First-principles data

r2SCAN+rVV10 predicts that Cs2SrBr4 [Pbam, No. 55] has a magnetic moment of 0.00 μB/atom.

rev-vdW-DF2 gives AlB2-type VB2 [P6/mmm, No. 191] a DOS near E_F (about ±0.4 eV) of 0.390 states/eV per atom.

r2SCAN gives K2ZnGe3 [P6/mmm, No. 191] (ISPIN = 1) a ΔH_f of -0.20 eV/atom.

PBEsol predicts that K2PdC2 [P-3m1, No. 164] (uniaxially strained by +1.5% along [0001]) (remark: doubtful) has a direction-averaged hole mass m_h (harmonic mean) of 0.799 mₑ.

r2SCAN, of the electrons alone predicts that Ti2O3(C2O4) [C2/m, No. 12] has a birefringence magnitude of 0.257 and a refractive index of 2.074.

PBE predicts that K2HoIO6 [Fm-3m, No. 225] has a calculated density of 5.42 g/cm³.

r2SCAN+U+rVV10 gives CrTaO4 [Cmmm, No. 65] a calculated density of 7.62 g/cm³ and an energy relative to the most stable decomposition products of 24 meV atom⁻¹.

BEEF-vdW gives YbBeSi [P4/nmm, No. 129] a calculated density of 6.74 g/cm³ and a density of states at the Fermi energy of 0.43 per eV per atom.

r2SCAN gives Cs2KFeF6 double perovskite a calculated density of 4.27 g/cm³, an energy relative to the most stable decomposition products of -46 meV atom⁻¹ and an atomization energy per atom of 4.18 eV/atom.

PBEsol gives Hg3PbF8 [Pm-3m] (remark: doubtful) an electron effective mass m* of 4.81 mₑ.

r2SCAN gives NaPd2GaO6 [Cmcm, No. 63] a calculated density of 5.06 g/cm³ and an atomization energy per atom of 4.06 eV/atom.

r2SCAN gives TaNi6Al [P63/mmc, No. 194] a ΔH_f of -0.40 eV/atom.

r2SCAN gives Rb2Au7 [P-3m1] a compression modulus of 72 GPa.

HSE06 predicts that SO3 [P21/c, No. 14] has a calculated band gap E_g of 7.49 eV.

PBE gives Si (remark: doubtful: it includes the strain energy of another functional's geometry) an energy relative to the lonsdaleite phase of -10.70 meV atom⁻¹.

PBE gives CrB-type NbB (uniaxially strained by +1% along [010]) an atomic volume of 11.6 Å³/atom. Measurements on unstrained NbB (Cmcm) find a volume of 11.39 Å³/atom (diffraction).

PBEsol predicts that Rb2KFeF5 [P-421m, No. 113] has a calculated density of 3.70 g/cm³.

LDA predicts that cubic Laves phase CaAl2 has a DOS near E_F (about ±0.2 eV) of 0.468 states/eV per atom.

r2SCAN predicts that TlPb3O4 [P4mm] has a calculated band gap E_g of 0.00 eV.

r2SCAN gives LaCu3Pt2 [P6/mmm, No. 191] (uniaxially strained by -0.8% along [1-100]) an atomic volume of 16.8 Å³/atom.

r2SCAN gives Sr2MgWO6 [I4/m] a calculated density of 6.44 g/cm³, an energy relative to the most stable decomposition products of -55 meV atom⁻¹ and an atomization energy per atom of 6.05 eV/atom.

PBEsol gives AlB2-type HfB2 [P6/mmm, No. 191] a DOS near E_F (about ±0.2 eV) of 0.100 states/eV per atom, an intraband plasma frequency ω_p (isotropic average) of 4.746 eV, an ab-plane unscreened plasma frequency of 4.824 eV, a ρ_0λ averaged over transport directions of 21.49 10⁻¹⁶ Ω m², a resistivity–mean free path product in the basal plane of 20.82 10⁻¹⁶ Ω m² and a c-axis resistivity–mean free path product of 22.95 10⁻¹⁶ Ω m².

r2SCAN gives LiSrH2I [P4/nmm, No. 129] an atomic volume of 21.9 Å³/atom.

r2SCAN predicts that Cr3MnZnB5 [Cmcm, No. 63] has a ΔH_f of -0.29 eV/atom.

PBEsol predicts that D022 VNi3 has a DOS near E_F (about ±0.2 eV) of 0.659 states/eV per atom and a mean magnitude of the group velocity on the Fermi surface of 2.740 10⁵ m/s.

r2SCAN predicts that U2Ru3Ga [R-3m] has a ΔH_f of -0.39 eV/atom.

PBEsol gives TbScNb2O8 [C2] a calculated density of 6.22 g/cm³.

r2SCAN predicts that IrCuAl [P3m1, No. 156] has an elastic stiffness coefficient c13 of 115.3 GPa, an elastic stiffness coefficient c33 of 355.2 GPa, an elastic stiffness coefficient c44 of 60.34 GPa, an intraband plasma frequency ω_p (isotropic average) of 5.701 eV, an ab-plane unscreened plasma frequency of 5.991 eV and a ħω_p,c of 5.070 eV.

PBEsol predicts that BaIn2Pb2 [I4/mmm, No. 139] has a ΔH_f of -0.28 eV/atom.

revPBE gives rock-salt TaC [Fm-3m] (-0.5% biaxial strain in the (001) plane) an atomic volume of 11.3 Å³/atom. As measured, unstrained TaC (Fm-3m) has a volume of 11.04 Å³/atom (diffraction).

PET-MAD-S 1.6 (machine-learned potential) predicts that TiNbWAl5 [P4/mmm, No. 123] has an elastic stiffness coefficient c44 of 80.85 GPa and a Poisson's ratio from the Hill-averaged bulk and shear moduli of 0.323.

PBEsol predicts that Na2PtH2 [I4/mmm, No. 139] has a calculated density of 5.75 g/cm³ and a density of states at the Fermi energy of 0.07 per eV per atom.